formula  space group  system  lab value  functional  remark  result
orthorhombic AgCNS  Pnnm  indium on the silver site (In_Ag), 1/8 substitution  AgCNS (C2/c): band gap = 3.4 eV (powder, nanostructure, diffuse reflectance)  TPSSh  -  calculated widest gap near the Fermi level 3.453 eV; calculated gap between filled and empty levels 3.453 eV
lithium aluminum bromide LiAlBr4  I-4  -  -  r²SCAN+rVV10  -  electron density of states mass 0.41 m_e; effective density of conduction states at 300 K 6.5e+18 per cm³; distance to the next conduction band 0.81 eV; hole mass 4.0 m_e; hole density of states mass 6.4 m_e; effective density of valence states at 300 K 4e+20 per cm³
ScCuBi2  P4/nmm  -  -  DFT (r2SCAN)  -  states at the Fermi level per eV per atom of its element (Sc 3d) 0.47; states at the Fermi level per eV per atom of its element (Cu 3d) 0.058; states at the Fermi level per eV per atom of its element (Bi 6s) 0.025; states at the Fermi level per eV per atom of its element (Bi 6p) 0.30
calcium cobalt rhodium oxide Ca2CoRhO6  P-1  -  -  DFT (r2SCAN)  -  volume 11 Å³ per atom
TaSiC2  P3m1  (0001) in-plane biaxial strain of -0.8%  -  DFT (r2SCAN)  -  volume 12 Å³ per atom
Y6BiSb2Se3  C2/m  -  -  r²SCAN+rVV10  -  permittivity at 633 nm (ε1) 5.7; permittivity at 633 nm (ε2) 5.8
CdI2-type RhTe2  -  rhodium–tellurium anti-site defect pair, charge: 0  -  r²SCAN+rVV10  -  energy to exchange two nearby atoms 3.11 eV
intermetallic Mg4Sn3  Immm  under 2 GPa  -  DFT (r2SCAN)  doubtful: the k-mesh, or the interpolation on it, may be too coarse  lattice constant a 3.231 Å; lattice constant b 4.285 Å; lattice constant c 22.67 Å; shortest distance from Mg to its first shell of neighbours 3.047 Å; longest distance from Mg to its first shell of neighbours 3.292 Å
scandium indium aluminum nitride Sc2InAlN4  Cmmm  (100) in-plane biaxial strain of -3%  -  DFT (r2SCAN)  -  volume 11 Å³ per atom
Bi2Fe2Ga2O9  Pbam  -  -  r²SCAN+U  -  net moment 0.0 μB per atom
hexagonal Ni2In  P63/mmc  -  -  DFT (r2SCAN)  -  resistivity times mean free path along worst axis 24.0 ×10⁻¹⁶ Ω m²
ThOTe  P4/nmm  with r2SCAN cell and atomic positions  optical gap = 1.45 eV (at an unstated temperature, by optical absorption, on a single crystal)  hybrid DFT (HSE06)  it relaxed far from the starting structure  calculated band gap 1.4 eV
intermetallic CaAu10Zn2  Fmmm  -  -  DFT (r2SCAN)  -  colour CIELAB (L*) 88; colour CIELAB (a*) -1; colour CIELAB (b*) 12; colour CIELAB (C*) 12
intermetallic U2Pt2In  P4/mbm  -  -  DFT (r2SCAN)  -  density 14.4 g/cm³
a-Zr-Al-O-N (cation ratio Zr:Al = 61:39, N/(N+O) = 0.44)  -  -  -  r²SCAN+rVV10  a learned potential made the glass  density 4.769 g/cm³; Young's modulus 145.733 GPa; mean coordination of the cations 5.254; mean bond length 2.054 Å; formation energy -2.568 eV/atom
Sc5TiN6  C2/m  -  -  DFT (r2SCAN)  -  shear modulus 178 GPa; Young's modulus 423 GPa
intermetallic NbPt2  P6/mmm  under 12 GPa  -  DFT (r2SCAN)  -  lowest optical phonon at the zone centre (negative if imaginary) 37.46 cm⁻¹
Y3Au2Zn2Si4  Immm  -  -  DFT (r2SCAN)  -  colour CIELAB (L*) 74; colour CIELAB (a*) 1; colour CIELAB (b*) 1; colour CIELAB (C*) 1
intermetallic CrNi2Pt  I-4m2  -  -  DFT (r2SCAN)  -  interband ε2 (0.5 eV) 147; interband ε2 (0.75 eV) 80; interband ε2 (1 eV) 45; interband ε2 (1.25 eV) 39; interband ε2 (1.5 eV) 35; interband ε2 (2 eV) 29
vanadium oxide VO2  Pbca  -  -  r²SCAN+U  may be too low, without LO-TO splitting  highest phonon frequency 856 cm-1
Li2SeO4  R-3  -  -  DFT (r2SCAN)  -  elastic constant (C15) -0.9 GPa
intermetallic PdPt5  P4/mmm  -  -  DFT (r2SCAN)  -  permittivity at 633 nm (ε1) -25; permittivity at 633 nm (ε2) 22
strontium zirconium titanium oxide Sr2ZrTiO6  P4mm  -  -  DFT (r2SCAN)  -  density 5.16 g/cm³
Ba3Zn3Ga2  Cmcm  -  -  DFT (r2SCAN)  -  volume 29 Å³ per atom
cobalt nickel silicide CoNiSi  Pnma  (013)-oriented surface, CoNiSi-terminated, with CoNiSi beneath  -  DFT (r2SCAN)  -  moment within spheres of topmost atoms (Co) 1.69 μB
AuRh  P-6m2  -  -  DFT (r2SCAN)  -  Drude plasma energy (along c) 5.966 eV; resistivity times mean free path, ρλ (mean over directions) 6.727 10⁻¹⁶ Ω m²; resistivity times mean free path, ρλ (in the basal plane) 6.665 10⁻¹⁶ Ω m²; resistivity times mean free path, ρλ (along c) 6.856 10⁻¹⁶ Ω m²
FeV2O4  Fd-3m  -  ordered moment = 0.85 μB (spinel, for V)  RPBE  -  spin moment of Fe 3.20 μB; spin moment of V 1.54 μB
Cs2KInCl6  Fm-3m  -  -  r²SCAN+rVV10  -  mean electron mass 0.57 electron masses
intermetallic ScRhZn  P-62m  -  -  DFT (r2SCAN)  -  interband ε2 (0.5 eV) 84; interband ε2 (0.75 eV) 61; interband ε2 (1 eV) 33; interband ε2 (1.25 eV) 34; interband ε2 (1.5 eV) 26; interband ε2 (2 eV) 13
gallium indium arsenide GaIn3As4  Pmn21  -  -  DFT (PBEsol)  -  lowest optical phonon at the zone centre (negative if imaginary) 39.48 cm⁻¹
intermetallic CaScZrIr2  I-4m2  -  -  DFT (r2SCAN)  -  mean Bader charge (Ca) 1.41 e; mean Bader charge (Sc) 1.48 e; mean Bader charge (Zr) 1.42 e; mean Bader charge (Ir) -2.15 e
Cs2CuP  Cmcm  -  -  r²SCAN+rVV10  -  density 4.70 g/cm³; energy above competing phases -31 meV/atom; cohesive energy 2.73 eV/atom